crystal	symmetry	system	functional	remark	result	expt.
GaTeCl	Pnnm, #58	Ga_Te center, in the growth environment that most promotes this defect	r2SCAN+rVV10 with HSE06 band edges	further charges may be stable; From another starting structure this defect rearranged the whole cell, so a lower form exists, its energies are upper limits, and its levels may be wrong	defect formation energy ΔHD,q (q = -3, EF = EV) 9.52 eV	-
AcCoSi	P2_13, #198	-	DFT (r2SCAN)	-	cell volume per atom 21.1 Å³/atom	-
KCu2NbSe4	Ama2, #40	Fe_Nb center, in the growth environment that most promotes this defect	r2SCAN+rVV10 with HSE06 band edges	-	E_form (EF at midgap) 0.35 eV	-
Bi4Te3S3	R3m, #160	-	r2SCAN+rVV10	-	minimum bismuth–sulfur bond distance d_min 2.77 angstrom; minimum bismuth–tellurium bond distance d_min 3.01 angstrom	-
amorphous SiO2/HfO2 with an oxide layer of 50% P and 50% Sc	-	-	DFT (r2SCAN)	a learned potential made the glass	threshold voltage shift ΔVth -0.244 V; thickness increment Δt 3.01 angstrom; ΔE per cation vs. crystalline oxide -0.423 eV	-
Sc2O2S	P-3m1	-	DFT-PBEsol	-	average electron effective mass 0.78 mₑ	-
Mg(AsF6)2 (magnesium hexafluoroarsenate)	P-1, #2	conduction electrons	r2SCAN + SOC	-	maximum S²σ/τ at 300 K 3.9 ×10¹⁰ W/(m K² s); maximum S²σ/τ at 600 K 10 ×10¹⁰ W/(m K² s); maximum S²σ/τ at 900 K 16 ×10¹⁰ W/(m K² s)	-
KFeSe2	C2/c, #15	for T = 300 K	r2SCAN+rVV10	-	intragrain lattice thermal conductivity along a for a grain size of 100 nm 0.82 W/mK; lattice thermal conductivity along the b axis within a single 100 nm grain 0.51 W/mK; intragranular κ_lat along the c axis (grain size 100 nm) 2.0 W/mK	-
PdGeS	Pca21	electrons	r2SCAN + SOC	The undoped crystal's own electrons and holes change the coefficient by 10 μV/K or more up to 10¹⁹ per cm³ at 600 K and up to 10²⁰ at 900 K, and the second set's often at heavier doping and lower temperature too. Those values hang on the gap, and on giving electrons and holes the same relaxation time. r2SCAN usually makes a gap too narrow. HSE06 gives these bands a gap of 0.46 eV	Seebeck coefficient α for a doping density of 1e+18/cm³ at 900 K -98 uV/K; Seebeck coefficient α for a doping density of 1e+19/cm³ at 900 K -142 uV/K; Seebeck coefficient α for a doping density of 1e+20/cm³ at 900 K -194 uV/K; Seebeck coefficient α for a doping density of 1e+21/cm³ at 900 K -102 uV/K	-
Pd (001) deposited on β-NaFeO2-structured MgSiN2 (010)	-	-	r2SCAN+rVV10	this method failed its lab check	work of separation (WoS) 2.05 J m-2; adhesion energy Wad (capped at twice the metal's surface energy) 2.05 J m-2; wetting angle 91 degrees	-
Na2NiSe2	Cmc21	-	hybrid DFT (HSE06)	-	calculated bandgap energy 1.93 eV	-
Ba2Ag	I4/mmm	-	DFT-PBEsol	without LO-TO splitting	ω_max(Γ) 93 cm⁻¹	-
GeVTe6	C2	-	DFT (r2SCAN)	-	maximum atomic magnetic moment μ_max 1.51 μ_B; μ_0M_s 0.00 T; abs(P(EF)) 0.00 %; energy gain of the FM state over the most stable alternative spin configuration -10 meV per magnetic atom	-
Na4CoCr3O8	C2/m, #12	-	r2SCAN+U	-	ΔHf -2.08 eV atom⁻¹	-
Nb2NiSe2S4	C2/m, #12	for T = 300 K	r2SCAN+rVV10	-	median phonon group velocity (heat-carrying modes, κ_max direction) 2.9 km s⁻¹; median relaxation time of heat-carrying phonons along the highest-κ direction 20 ps	-
Au4Sn3Bi	Cmmm, #65	-	DFT (r2SCAN)	-	imaginary part of the dielectric constant due to interband transitions at 0.5 eV 96; imaginary part of the dielectric constant due to interband transitions at 0.75 eV 44; imaginary part of the dielectric constant due to interband transitions at 1 eV 28; imaginary part of the dielectric constant due to interband transitions at 1.25 eV 24; imaginary part of the dielectric constant due to interband transitions at 1.5 eV 23; imaginary part of the dielectric constant due to interband transitions at 2 eV 20	-
K5ClF4	R-3m	-	r2SCAN shifted to the HSE06 gap	-	direct absorption onset at α = 1 μm⁻¹ 7.09 eV; calculated energy difference ΔE (absorption onset minus band gap) 1.02 eV; direct absorption onset at α = 10 μm⁻¹ 8.09 eV; direct contribution to the absorption coefficient at 589 nm 0.00 per μm; ideal solar conversion efficiency of a 0.5 micron thick PV cell without phonon-assisted absorption 0.0 %	-
Fr2IrCl6	Fm-3m, #225	-	r2SCAN+rVV10	-	minimum iridium–chlorine bond distance d_min 2.34 angstrom; minimum francium–chlorine bond distance d_min 3.64 angstrom	-
Y6NS5	C2/m, #12	-	DFT (r2SCAN)	-	reflectance at 450 nm 19 %; reflectance at 550 nm 56 %; reflectance at 633 nm 72 %; reflectance at 650 nm 74 %	-
C14H14Cl2HgN2O	P-1, #2	-	r2SCAN+rVV10 shifted to the HSE06 gap	-	n (λ = 589 nm, E at 30° to a) 1.65; refractive index (589 nm, 45° from c) 1.96; refractive index n at 36° from [010] (λ = 589 nm) 2.49	-
SnMoO4	I4_1md, #109	-	hybrid DFT (HSE06)	-	ε∞ 6.70; refractive index 2.59; birefringence Δn 0.214; normal-incidence reflectivity from ε∞ 0.196; electronic polarisability 11.1 Å³ per formula unit	-
marcasite-type ruthenium diantimonide	-	-	HSE06 + SOC	-	Seebeck tensor component Saa at 300 K without doping 108 uV/K; Seebeck tensor component Saa at 600 K without doping 94 uV/K; Seebeck tensor component Saa at 900 K without doping 86 uV/K; thermoelectric power of the undoped crystal parallel to the b axis at 300 K 685 uV/K; thermoelectric power of the undoped crystal parallel to the b axis at 600 K 449 uV/K; thermoelectric power of the undoped crystal parallel to the b axis at 900 K 368 uV/K	-
NaSn2SbBr8	P2/m, #10	-	r2SCAN+rVV10	-	energy above the convex hull 42 meV/atom; cohesive energy (E_coh) 2.79 eV atom⁻¹; mass density 4.27 g/cm^3; ΔEf with SOC -0.885 eV atom⁻¹	-
CoPt3Al4	R3, #146	P = 3 GPa	PET-OMat-S (machine-learned potential)	-	lowest optical-branch frequency at the BZ center (negative for an imaginary mode) 95.90 cm⁻¹	-
ZnBeSe2	Pmc21	-	DFT (r2SCAN)	-	B/G 1.79; longitudinal wave velocity 5.07 km s⁻¹; transverse sound velocity 2.87 km s⁻¹; mean sound speed 3.19 km s⁻¹; Debye temperature θD 351 K; minimum phonon thermal conductivity 0.82 W/mK	-
face-centered cubic Au (100)/cubic BaO (100) junction	-	-	r2SCAN+rVV10	-	shortest interatomic distance across the interface 3.05 angstrom; interface dipole 2.10 eV	-
TiNb3O6(10-11)	R-3, #148	O termination above O and Nb	r2SCAN+U	-	perpendicular relaxation of the outermost oxygen atoms away from the slab's central plane -0.06 angstrom	-
C14H24O2	P2_1, #4	-	r2SCAN+rVV10	-	average electron effective mass 40.00 mₑ	-
C16H14Br2N2O2	P2_1/c, #14	-	r2SCAN+rVV10	-	average electron effective mass 2.70 mₑ	-
CoB2O4 (cobalt metaborate)	C2/c, #15	double counting: following, bands: pbesol, kelvin: 600	PBEsol+DMFT at 600 K, paramagnetic	-	PM-phase electronic gap within DMFT 5.5 eV; largest persistent on-site moment along one axis in the paramagnetic DMFT solution 2.89 μ_B; maximum DMFT instantaneous local moment √⟨m_z²⟩ 2.91 μ_B	-
InGaO3	Cmc21	-	r2SCAN+D3(BJ)-ATM	-	cell volume per atom 12.4 Å³/atom	InGaO3 (P63/mmc): volume 11.42 Å³/atom (diffraction)
Y2NiCu2	C2/m, #12	-	DFT (r2SCAN)	-	elastic stiffness constant C11 77.9 GPa; elastic stiffness constant C12 62.8 GPa; elastic stiffness constant C13 51.7 GPa; elastic stiffness constant C22 113 GPa; elastic stiffness constant C23 75.4 GPa; elastic stiffness constant C33 98.9 GPa	-